First-principles data

BaIr3Ge2 (P6/mmm) by r²SCAN → volume 18 Å³/atom
rhombohedral barium hexafluorogermanate (BaGeF$_6$) (R$\bar{3}$) by GGA-PBEsol (remark: doubtful) → volume 16 Å³/atom; vs observed: BaGeF6 (R-3m): volume 13.63 Å³/atom (diffraction)
trigonal ordered Na$_{0.5}$Li$_{0.5}$BeSb (P$\bar{3}$m1), under uniaxial strain of +2.4% in the [11$\bar{2}$0] direction by AM05 → volume 20 Å³/atom
rhombohedral Au3 In2 Sn1 (R32) by HSEsol+SOC → volume 22 Å³/atom
PbMg3Ga8Sn4N16 (I-4m2), no spin by r2SCANh → volume 13 Å³/atom
tetragonal Ge2 O8 Ta1 Y1 (I$\bar{4}$) by r2SCAN+D3(BJ)-ATM → volume 11 Å³/atom
tetragonal ordered CaSe$_{0.5}$S$_{0.5}$ (P4/nmm) by r²SCAN → volume 25 Å³/atom
orthorhombic Ag4 Co3 Sr2 (Fmmm) by HSE06 (remark: not the ground state; doubtful) → volume 21 Å³/atom